First-principles data

| Compound | Symmetry | Case | Functional | Remark | Result | experiment |
|---|---|---|---|---|---|---|
| tetragonal elemental tantalum | P42/mnm | (2 0 1) slab | r²SCAN | - | E_surf 2.83 J/m^2 | Ta (phase not stated): mean surface energy 2.5 J/m² (at melting point) |
| trigonal Al2CaGe2 | P-3m1 | - | r²SCAN | - | ratio of absorption cross-section to particle volume for a small sphere suspended in water at wavelengths of 400 to 700 nm 4.3 μm²/μm³; ratio of absorption cross-section to particle volume for a small sphere suspended in water at wavelengths of 700 to 1350 nm 0.46 μm²/μm³ | - |
| rhombohedral TiMgN2 | R-3m | - | r²SCAN | - | E_rel (chalcopyrite) 123 meV/atom | - |
| tetragonal In2Pd3Hf | P4/mmm | - | r²SCAN | - | total magnetic moment per atom 0.00 μB per atom | - |
| monoclinic C2H7NO2S | P21/c | - | r2SCAN+rVV10 | - | energy separation between the two highest valence bands 0.00 eV | - |
| LaLuNb2O8 | Cm | - | r2SCAN+rVV10 | - | calculated electronic band gap 3.27 eV | - |
| monoclinic Co4V3TaSi4 | Pm | - | PET-OMat-S (machine-learned potential) | - | formation enthalpy -0.62 eV/atom | - |
| monoclinic Cu8P2S5 | Cm | - | r²SCAN | - | density ρ 5.10 g/cc; energy above the lowest-energy combination of other phases 94 meV/atom; energy of cohesion 3.69 eV/atom | - |
| rhombohedral YNaK2Cl6 | R-3 | +3% biaxial strain in the (0001) plane, other dimensions held | GGA-PBEsol | - | calculated minimum direct band gap 5.176 eV | - |
| cubic Cu2LaMg | Fm-3m | - | HSE12s | - | calculated electronic band gap 0.00 eV | - |
| orthorhombic Co2Mo | Cmcm | - | MACE-MPA-0 (machine-learned potential) | - | lowest zone-center optical phonon frequency (negative if imaginary) 96.70 1/cm | - |
| SiPN3 | Cc | - | r²SCAN | - | elastic constant C44 75.6 GPa; elastic constant C55 151 GPa; elastic constant C66 89.0 GPa; elastic constant C15 -2.8 GPa; elastic constant C25 -2.6 GPa; elastic constant C35 1.0 GPa | - |
| Mg5CdO6 | C2/m | interstitial H | r2SCAN with HSE06 band edges | - | (−/+) level relative to the valence band maximum 3.93 eV; (−/+) level's depth below the conduction band minimum 0.62 eV | - |
| monoclinic Re2AcO8Br | C2/m | - | r²SCAN | - | m_e* (DOS) 1.9 m0; conduction band effective density of states N_c at room temperature 6.5e+19 per cm³; E_CB2 − E_CB1 0.00 eV; hole effective mass 37 m0; effective hole mass for density of states calculations 26 m0; valence-band effective DOS at room temperature 3.3e+21 per cm³ | - |
| tetragonal Hf2Ge | I4/mcm | +3% uniaxial strain along [100] | r²SCAN | - | direction-averaged ω_p 3.659 eV; orientationally averaged ρλ figure of merit 20.37 10⁻¹⁶ Ω m²; strain energy per atom 11.90 meV/atom; σ_uniaxial (tensile > 0) 6.531 GPa | - |
| KBaLaF6 | P-6 | - | HSE | - | calculated electronic band gap 9.09 eV | - |
| Ca2Pd4SnSb3 | P-4m2 | - | r²SCAN | - | maximum ρλ over the transport axes 17.5 ×10⁻¹⁶ Ω m² | - |
| tetragonal Zn4Au5Hf | P4/mmm | +2% biaxial strain in the (001) plane, other dimensions held | MACE-MPA-0 (machine-learned potential) | - | strain energy per atom 9.462 meV/atom; average in-plane stress (tensile positive) 4.214 GPa | - |
| rhombohedral PaHgRb2Cl6 | R3 | - | r2SCAN+rVV10 | - | formation enthalpy -2.03 eV/atom | - |
| hexagonal Ag15Pt | P-6m2 | neutral Ag monovacancy (site 1 of 5), 32-atom cell | r2SCAN+SOC | - | DOS within ~0.4 eV of E_F 0.283 states/eV per atom | - |
| amorphous Se0.62Te0.25Ge0.13 | - | - | r2SCAN+rVV10 | a learned potential made the glass | density ρ 4.69 g/cc | - |
| hurlbutite (CaBe2P2O8) | - | - | r²SCAN | - | volume 10.9 Å³ per atom | volume 10.93 Å³/atom (diffraction) |
| monoclinic Sc2Ag3YTe6 | C2/m | - | r2SCAN+rVV10 | - | incompressibility 57 GPa | - |
| monoclinic Ta6Zr3B2C | C2/m | - | GGA-PBEsol | - | mean bond length at the C site for 6-fold coordination 2.218 Å; mean bond length at the B site for 6-fold coordination 2.274 Å | - |
| rhombohedral ordered InP0.2As0.2Sb0.6 | R3m | - | PET-OMat-S (machine-learned potential) | - | incompressibility 42 GPa | - |
| tetragonal Sr2OTe | P4/nmm | - | HSEsol | - | calculated electronic band gap 2.70 eV | - |
| tungsten bronze Ta5LaK2O15 | - | - | r²SCAN | - | calculated minimum direct energy gap 3.48 eV; calculated E_g^SOC 3.07 eV | - |
| monoclinic indium sesquitelluride | Cc | hole carriers | HSE06+SOC | - | S at carrier concentration 1e+18 cm⁻³ and T = 300 K 387 μV K⁻¹; S at carrier concentration 1e+19 cm⁻³ and T = 300 K 204 μV K⁻¹; S at carrier concentration 1e+20 cm⁻³ and T = 300 K 82 μV K⁻¹; S at carrier concentration 1e+21 cm⁻³ and T = 300 K 35 μV K⁻¹ | - |
| monoclinic ordered VTe0.5Se1.5 | Pm | - | r2SCAN+rVV10 | - | volume 21.8 Å³ per atom | - |
| tetragonal TaScCa2O6 | P4/mmm | - | MACE-MPA-0 (machine-learned potential) | - | incompressibility 157 GPa | - |
| hexagonal AlZnMo4C2 | P-6m2 | - | r²SCAN | - | unscreened Drude plasma energy 4.63 eV; unscreened plasma energy (minimum over polarisation directions) 2.40 eV; first (lowest) plasmon energy 20.37 eV; solar absorptance at zero transmittance 45 %; fraction of daylight transmitted by a 10-nm-thick film 29 %; spectral width of the indefinite-permittivity range 0.00 eV | - |
| MgCdTe2 | P3m1 | - | r2SCAN+rVV10 | elastically unstable | elastic constant C11 19.6 GPa; elastic constant C12 60.1 GPa; elastic constant C13 21.5 GPa; elastic constant C33 77.3 GPa; elastic constant C44 -7.1 GPa; elastic constant C14 -26.5 GPa | - |